DFT results

compound, symmetry, system, method, remark, result, measured
V3Si, I-42m, -, DFT-r2SCAN, -, calculated E_gap 0.0 eV, "V3Si (Pm-3n): band gap = 0 eV (a metal, no gap)"
VZnF5, C2/c, -, r2SCAN+U, -, total magnetic moment per atom 0.0 μB/atom, -
CsMnN2, Cmce, -, DFT-r2SCAN, -, average volume of cesium atoms by Bader partitioning 33.8 Å^3; average volume of manganese atoms by Bader partitioning 8.9 Å^3; average volume of nitrogen atoms by Bader partitioning 16.6 Å^3, -
La3Zn3Sn2, Cmcm, -, DFT-r2SCAN, -, average La Bader charge 1.43 e; average Zn Bader charge -0.64 e; average Sn Bader charge -1.18 e, -
VZrTi2Ge2, P-4m2, -0.5% biaxial strain in the (001) plane, PET-OMat-S (machine-learned potential), -, lowest zone-center optical phonon frequency (negative if imaginary) 106.3 cm-1, -
Rh4MgSr2As3, P-4m2, -, DFT-r2SCAN, -, minimum rhodium–arsenic bond distance d_min 2.43 Å; minimum magnesium–rhodium bond distance d_min 2.57 Å; minimum strontium–rhodium bond distance d_min 3.20 Å, -
Gd2Si2O7, P2_1/c, -, DFT-r2SCAN, -, hull distance 12 meV atom⁻¹; cohesive energy per atom 6.82 eV/atom; mass density 6.14 g/cm^3, Gd2Si2O7 (phase not stated): density = 5.34 g/cm³
MoFeP, P21/m, -, DFT-r2SCAN, -, number of electrons in occupied 4d states per Mo atom 5.4; centre of gravity of the occupied Mo 4d states with respect to the Fermi energy -3.17 eV; number of electrons in occupied 3d states per Fe atom 7.0; centre of gravity of the occupied Fe 3d states with respect to the Fermi energy -2.22 eV; number of electrons in occupied 3p states per P atom 3.5; centre of gravity of the occupied P 3p states with respect to the Fermi energy -5.74 eV, -
BiCaNaRb2Se, P4/nmm, -, DFT-HSE06, -, calculated min. direct gap 1.74 eV, -
VCaO2, Fd-3m, temperature: 300, Boltzmann equation in the hybrid HSE06, -, average phonon linewidth as a percentage of frequency at 300 K from a BTE calculation at the HSE06 level 0.77 %, -
melt-quenched amorphous AlSiO (atomic ratio Al:Si:O = 25:12.5:62.5), -, lanthanum replacing aluminum, DFT-HSE06, this method failed its lab check; a learned potential made the glass; HSE06 spreads holes too much in silica; the carrier often lies away from the defect, site-to-site spread (1σ) of the (0/-1) transition level above the valence band maximum 0.33 eV, -
ZnIn2SnAs4, I-42m, "(101) surface, ending in half a plane of Zn over As", r2SCAN+rVV10, -, surface energy γ 0.9 J/m^2, -